1. CsAg2Sc3Se6 [C2/m]: r2SCAN+rVV10 shifted to the HSE06 gap refractive index in the long-wavelength limit 2.69, optical permittivity ε_opt 7.23, RI at 589 nm 3.10, Δn(λ → ∞) 0.070, optical birefringence at 589 nm 0.092, absorption threshold for vertical transitions at α = 1 μm⁻¹ 2.35 eV
2. Ca4In3Al [P4/mmm]: r²SCAN density of electronic states at ε_F 0.41 per eV per atom
3. wurtzite zinc monoxide, temperature: 300: Boltzmann equation in r2SCAN orientationally averaged κ_lat at 300 K from r2SCAN 48.0 W/(m K), lowest directional κ_L at 300 K (r2SCAN, phonon BTE) 45.47 W/(m K), highest-to-lowest directional ratio of lattice thermal conductivity κ_l at 300 K obtained by solving the BTE with r2SCAN force constants 1.17, mean relative phonon linewidth at 300 K (BTE, r2SCAN) 0.78 %, off-diagonal fraction κ_OD/κ_L at 300 K (BTE, r2SCAN) 0.20 % [observed: thermal conductivity = 60 W/(m K) (ceramic, 298 K, 0.5% porosity)]
4. TlNpO3(TeO3) [P1]: r²SCAN first-neighbor distance r(Np–O) 1.81 Å, first-neighbor distance r(Te–O) 1.88 Å, first-neighbor distance r(Tl–O) 2.63 Å
5. LaRhIr2B2 [Cmmm]: r²SCAN plasma energy ħω_p 4.35 eV, RMS Fermi velocity 5.30 ×10⁵ m/s, figure of merit ρ_0λ 14.4 ×10⁻¹⁶ Ω m², ħω_p,min 3.30 eV, maximum plasma energy ħω_p 5.91 eV, ρλ product along the best axis 7.87 ×10⁻¹⁶ Ω m²
6. BaPtSn2Si [I4mm]: HISS calculated energy gap 0.0 eV
7. Zn2Hg2Se3Te [P3m1]: GGA-PBEsol calculated energy gap 0.0 eV
8. Th3Pt4 [R-3]: r²SCAN C15 -5.2 GPa
9. dimanganese silicate (Mn2SiO4) [Pnma]: MS2 a-axis length 10.524 Å, b 6.250 Å, lattice constant c 4.884 Å [observed: a = 10.599, b = 6.253, c = 4.901 Å (neutron powder diffraction, on the paper's own axes)]
10. Co3Rh2Pt [Cmcm]: r²SCAN enthalpy of formation 0.0 eV per atom
11. CsTeSe3 [P21/c], substitutional Sb on the Se site (Sb_Se), site 4e at 0.45 0.2 0.58, in the growth that favours it most: r2SCAN+rVV10 with HSE06 band edges E_form (E_F at midgap) 0.88 eV
12. Mg3Y2Co2 [P2/m]: PBEsol+DMFT maximum long-time d-shell magnetic moment in the paramagnetic phase 0.293 μ_B, largest instantaneous d-electron local moment 1.446 μ_B, quasi-particle mass in units of the bare band mass 1.349
13. BaZn2Si2O7 (001) [Cmcm], terminated by a half layer of Zn over 2 O: r²SCAN shift of the outer Zn atoms toward the vacuum, relative to the slab midplane -0.35 Å
14. TiW2O8 [C2/c]: r2SCANh calculated energy gap 3.9 eV
15. 4H-carborundum, +3% shear strain between [1-100] and [11-20]: evGW@r2SCAN calculated minimum direct band gap 4.584 eV [observed: unstrained SiC (3C, F-43m): smallest direct gap = 6.0 eV (298 K)]
16. BaMgSiS4 [P21/m]: r²SCAN EFG tensor eigenvalue V_zz for Ba -4.01 ×10²¹ V/m², electric field gradient asymmetry η at the barium nucleus 0.50, Ba quadrupolar coupling constant C_Q (absolute value) 22.9 MHz, Ba NQR frequency ν_NQR (highest line) 11.9 MHz, EFG tensor eigenvalue V_zz for Mg -1.24 ×10²¹ V/m², electric field gradient asymmetry η at the magnesium nucleus 0.71
17. FrLiCm2O4 [Cmcm]: r²SCAN largest sphere-integrated spin magnetisation 6.33 μ_B, energy by which the best altermagnetic configuration is favored over the best non-altermagnetic one -19 meV per magnetic atom
18. Hf2Fe3Ga4 [Fmmm]: r2SCAN + spin-orbit coupling Hf orbital moment for magnetization along the c axis -0.020 μ_B
19. luzonite-type InGa3N4, temperature: 300: Boltzmann equation in the hybrid HSE06 HSE06 lattice thermal conductivity κ_lat at 300 K, averaged over x, y and z 96.0 W/(m K), lattice contribution to the thermal conductivity at 300 K, minimized over direction (Boltzmann equation, HSE06 hybrid functional) 95.98 W/(m K), ratio of κ_L along the most conductive direction to that along the least conductive at 300 K (Boltzmann transport, HSE06) 1.00, average fractional linewidth Γ/ω at T = 300 K from the HSE06 phonon BTE 0.20 %, off-diagonal share of the lattice thermal conductivity at 300 K in an HSE06 BTE calculation 1.00 % [observed: In0.25Ga0.75N (alloy, P63mc): thermal conductivity = 2.8 W/(m K) (film, 608 nm, 295 K, time-domain thermoreflectance)]
20. KLiUSe3 [P21/m]: r2SCAN+rVV10 EFG tensor eigenvalue V_zz for K -0.59 ×10²¹ V/m², electric field gradient asymmetry η at the potassium nucleus 0.40, K quadrupolar coupling constant C_Q (absolute value) 0.855 MHz, K NQR frequency ν_NQR (highest line) 0.439 MHz, EFG tensor eigenvalue V_zz for Li 0.04 ×10²¹ V/m²
21. Rb4Pa3USe8 [R-3m]: r2SCAN+rVV10 first-neighbor distance r(Pa–Se) 2.93 Å, first-neighbor distance r(U–Se) 2.95 Å, first-neighbor distance r(Rb–Se) 3.38 Å
22. AgPb2ClBr4 [C2/m]: GGA-PBEsol lowest ω_opt(Γ) (< 0 if imaginary) 31.06 cm^-1
23. AgPdF5 [Immm], (110) surface, ending in half a plane of F over F and AgPdF2: r²SCAN work function φ 7.7 eV
24. LiNbO3-type manganese metatitanate: r2SCAN+U and HSE06 optical permittivity ε_opt 5.19, ε_ion 24.3, real part of the refractive index 2.28, birefringence 0.151, reflectance R (hν < E_g) 0.152, electronic dipole polarizability 7.49 Å³ per formula unit [observed: MnTiO3 (pyrophanite): refractive index = 2.48 (at 589 nm, single listed index); MnTiO3 (pyrophanite, R-3): size of the birefringence = 0.27 (at 589 nm)]
25. perovskite BaZrS3 [Pnma], interstitial S: r2SCAN+rVV10 with HSE06 band edges (remark: further charges may be stable) zero-phonon energy for hole capture at a centre of charge +1 1.02 eV, Franck–Condon shift for hole capture at charge +1 0.89 eV
26. Co2Pd [I4/mmm]: GGA-PBEsol current-weighted MFP at 300 K 53 nm, transport spin polarization P (majority minus minority) 87 %
27. ScTi5Ga3 [P63/mcm]: r²SCAN Weiss constant θ 10 K
28. Y3TaO7 [P-1]: r²SCAN SOC-corrected cohesive energy 7.32 eV per atom
29. HfSi2O6 [C2/c]: r²SCAN energy offset between the first and second valence bands 0.00 eV
30. Sr4Ru3O10 [I4/mmm]: r²SCAN density of electronic states at ε_F 0.17 per eV per atom
31. strontium tin oxide (SrSnO3) [P21/c]: r2SCAN shifted to the HSE06 gap refractive index in the long-wavelength limit 1.89, optical permittivity ε_opt 3.58, RI at 589 nm 1.93, Δn(λ → ∞) 0.041, optical birefringence at 589 nm 0.043, Abbe no. 37
32. GdIn [Pmmm]: r²SCAN volume-specific absorption cross-section σ_abs/V of a small sphere in H₂O (400–700 nm) 16 μm²/μm³, volume-specific absorption cross-section σ_abs/V of a small sphere in H₂O (700–1350 nm) 6.8 μm²/μm³